[PBE0] KCN (Pmmn): calculated min. direct gap = 7.98 eV
[r²SCAN+rVV10] cubic Pr2O3(100)/orthorhombic La2TiO5(010): work of separation per unit area = 1.74 J/m², shortest distance across the interface = 2.28 Å, interfacial dipole energy = -2.64 eV
[harmonic phonons (r²SCAN, with PBEsol+U's Born charges)] γ-iron orthosilicate (Fd-3m): minimum optical phonon frequency at q = 0 (r2SCAN, imaginary given as negative) = 142 cm⁻¹, r2SCAN wavenumber of the highest optical mode at Γ excluding the non-analytical term = 920 cm⁻¹, r2SCAN minimum phonon frequency ω_min over cell-doubling modes (< 0 if imaginary) = 95 cm⁻¹, r²SCAN minimum phonon frequency (negative if imaginary, otherwise set to 0) = 0 cm⁻¹, phonon cutoff frequency from r2SCAN = 990 cm⁻¹, r2SCAN phonon frequency averaged over all modes = 413 cm⁻¹; vs observed: Fe2SiO4 (Pnma): highest zone-centre phonon = 947 cm⁻¹ (293 K, polarized Raman spectroscopy)
[DD-r²SCANH] Cu2SbAsS8 (C2), on the lattice of Cu2SbPS8: calculated smallest direct gap = 1.898 eV